First-principles data

We ran PET-OMAD-S (machine-learned potential) on Mg1 O3 Si1 in R32 and found that its lowest zone-center optical phonon frequency (negative if imaginary) is 220.1 1/cm, its average linear thermal expansion coefficient at 300 K is 6.724 10⁻⁶/K, its basal-plane linear expansion coefficient α<sub>⊥</sub> at 300 K is 8.167 10⁻⁶/K, its linear expansion coefficient α<sub>∥c</sub> at 300 K is 3.838 10⁻⁶/K, its Grüneisen constant γ at 300 K is 1.373 and its C<sub>p</sub> at 300 K is 81.45 J/(mol K). In experiments on Mg1 O3 Si1 (Pbca), the linear thermal expansion coefficient is 13 10⁻⁶/K (along c, 293 to 1094 K, powder X-ray diffraction) and the Grüneisen parameter is 1.05 (single crystal, 295 K). In experiments on Mg1 O3 Si1 (orthorhombic), the heat capacity is 82.25 J/(mol K) (298 K). In experiments on Mg1 O3 Si1 (phase not stated), the linear thermal expansion coefficient is 7.8 10⁻⁶/K (ceramic). In experiments on Mg1 O3 Si1 (steatite), the linear thermal expansion coefficient is 10.77 10⁻⁶/K (298 to 1273 K). When Ba1 Ge1 Sr1 in F-43m is calculated with DFT (r2SCAN), the lowest zone-center optical phonon frequency (negative if imaginary) is 98.79 1/cm, the average linear thermal expansion coefficient at 300 K is 15.31 10⁻⁶/K, the Grüneisen constant γ at 300 K is 1.188, the C<sub>p</sub> at 300 K is 74.79 J/(mol K) and the third-law entropy at 298.15 K is 144.03 J/(mol K). When N2 Sc1 Y1 in P4/nmm is calculated with PET-OMAD-S (machine-learned potential), the lowest zone-center optical phonon frequency (negative if imaginary) is 138.9 1/cm, the average linear thermal expansion coefficient at 300 K is 9.320 10⁻⁶/K, the basal-plane linear expansion coefficient α<sub>⊥</sub> at 300 K is 10.21 10⁻⁶/K, the linear expansion coefficient α<sub>∥c</sub> at 300 K is 7.537 10⁻⁶/K, the Grüneisen constant γ at 300 K is 1.912 and the C<sub>p</sub> at 300 K is 81.32 J/(mol K). When Au1 Nb3 in Pm-3n is calculated with DFT (PBEsol), the lowest zone-center optical phonon frequency (negative if imaginary) is 82.01 1/cm, the average linear thermal expansion coefficient at 300 K is 7.498 10⁻⁶/K, the Grüneisen constant γ at 300 K is 1.905, the C<sub>p</sub> at 300 K is 100.52 J/(mol K) and the third-law entropy at 298.15 K is 149.64 J/(mol K). When Pd1 Pt1 in Pmmn is calculated with DFT (r2SCAN), the lowest zone-center optical phonon frequency (negative if imaginary) is 80.68 1/cm, the average linear thermal expansion coefficient at 300 K is 10.19 10⁻⁶/K, the Grüneisen constant γ at 300 K is 2.530, the C<sub>p</sub> at 300 K is 51.60 J/(mol K) and the third-law entropy at 298.15 K is 78.76 J/(mol K). We ran PET-OMAD-S (machine-learned potential) on Si1 Ta2 in I4/mcm and found that its lowest zone-center optical phonon frequency (negative if imaginary) is 98.05 1/cm, its average linear thermal expansion coefficient at 300 K is 7.892 10⁻⁶/K, its Grüneisen constant γ at 300 K is 1.906, its C<sub>p</sub> at 300 K is 68.85 J/(mol K) and its third-law entropy at 298.15 K is 94.47 J/(mol K). As measured, Si1 Ta2 (I4/mcm) has a standard entropy of 105.5 J/(mol K) (298 K). We ran DFT (PBEsol) on Hf2 N1 in R-3m and found that its lowest zone-center optical phonon frequency (negative if imaginary) is 121.2 1/cm, its average linear thermal expansion coefficient at 300 K is 5.899 10⁻⁶/K, its Grüneisen constant γ at 300 K is 1.351, its C<sub>p</sub> at 300 K is 65.37 J/(mol K) and its third-law entropy at 298.15 K is 84.87 J/(mol K). We ran PET-OMAD-S (machine-learned potential) on Bi2 Pd1 in Fm-3m and found that its lowest zone-center optical phonon frequency (negative if imaginary) is 82.51 1/cm, its average linear thermal expansion coefficient at 300 K is 15.32 10⁻⁶/K, its Grüneisen constant γ at 300 K is 2.229, its C<sub>p</sub> at 300 K is 76.02 J/(mol K) and its third-law entropy at 298.15 K is 149.55 J/(mol K).